Simulation summary

[r²SCAN] CdP2 in I4122, no. 98: cell volume per atom = 22.4 Å^3/atom; vs observed: CdP2 (Pna21): volume = 23.07 Å³/atom (diffraction)
[BEEF-vdW] LaY2Cu in P4mm: cell volume per atom = 28.7 Å^3/atom